Compound; Symmetry; System; Method; Remark; Result; lab value
orthorhombic InNa2; #20; (001) surface plane, outermost layer a half-occupied layer of Na, subsurface Na, Na and In; DFT (r2SCAN); -; work function 2.5 eV; -
cubic La3SbI3; #214; -; r2SCAN+rVV10; metallic, and in good metals electrons carry most of the heat; "ratio of bulk modulus to shear modulus 2.17; longitudinal sound velocity 3.01 km s⁻¹; transverse wave speed c_T 1.61 km s⁻¹; mean acoustic wave velocity 1.80 km s⁻¹; Debye temperature 159 K; glass limit of κ_lat 0.31 W m⁻¹ K⁻¹"; -
monoclinic V2Ti4O9; #9; -; r2SCAN+U; -; "computed rate of change of the minimum vertical gap with the natural logarithm of volume 0.94 eV; d ln μ/d ln V of the magnetic moment μ 0.58; bulk modulus 197 GPa"; -
orthorhombic RhYbGe; #62; -; DFT (r2SCAN); -; resistivity–mean free path product along the worst axis 26.4 ×10⁻¹⁶ Ω m²; -
tetragonal Ga2TeSe4; #87; -; r2SCAN with spin–orbit coupling; -; intrinsic Seebeck coefficient at 900 K with DOS scattering -588 μV/K; -
beta-As2Te3; #166; -; DFT (LDA); without LO-TO splitting; ω_max(Γ) 198 cm-1; highest zone-centre phonon 198.3 cm⁻¹ (powder, 295 K, Raman scattering)
HfTiMnIr; P4mm; -; DFT (PBEsol); -; atomic volume 15 Å^3/atom; -
tetragonal Al7ZnLa2; #99; -; DFT (r2SCAN); -; "reflectivity for light of wavelength 450 nm 61 %; reflectivity for light of wavelength 550 nm 60 %; reflectivity for light of wavelength 633 nm 60 %; reflectivity for light of wavelength 650 nm 59 %"; -
demicheleite-(Br) (BiSBr); #62; -; DFT (LDA); -; formation energy per atom -0.6 eV atom⁻¹; formation enthalpy -168 kJ/mol (at 298 K, from decomposition pressures)
Mg4Ag3Bi; R-3m; -; DFT (r2SCAN); -; "imaginary part of the interband dielectric function at 0.5 eV 44; imaginary part of the interband dielectric function at 0.75 eV 47; imaginary part of the interband dielectric function at 1 eV 39; imaginary part of the interband dielectric function at 1.25 eV 38; imaginary part of the interband dielectric function at 1.5 eV 27; imaginary part of the interband dielectric function at 2 eV 22"; -
triclinic SrCaBiCmO6; #2; -; DFT (r2SCAN); -; M_tot 0.00 μB per formula unit; -
rhombohedral Fe2NaIO6; #146; -; LDA+U; -; maximum spin magnetic moment on a single atom 4.093 Bohr magnetons; -
orthorhombic CdBiS2Cl; #62; -; DFT (r2SCAN); -; "hole effective mass along c 2.0 m0; b-axis hole effective mass 2.4 m0; m*_h,a 3.0 m0"; -
Na3Ca3GaP4; P63mc; -; DFT (r2SCAN); -; "Ga–P nearest-neighbor distance 2.37 Å; Na–P nearest-neighbor distance 2.79 Å; Ca–P nearest-neighbor distance 2.96 Å"; -
tetragonal perovskite VZnBi2O6; -; -; r2SCAN+U; -; "magnitude of the Zn quadrupole coupling constant 20.4 MHz; highest zero-field quadrupole resonance frequency of the Zn nuclei 6.12 MHz; vanadium electric field gradient (V_zz) 9.27 ×10²¹ V/m²; electric field gradient asymmetry η at the vanadium nucleus 0.00; magnitude of the V quadrupole coupling constant 11.7 MHz; highest zero-field quadrupole resonance frequency of the V nuclei 2.50 MHz"; -
Na2BaPtH8; P-3m1; -; DFT (r2SCAN); -; "magnitude of the Ba quadrupole coupling constant 44.7 MHz; highest zero-field quadrupole resonance frequency of the Ba nuclei 22.4 MHz"; -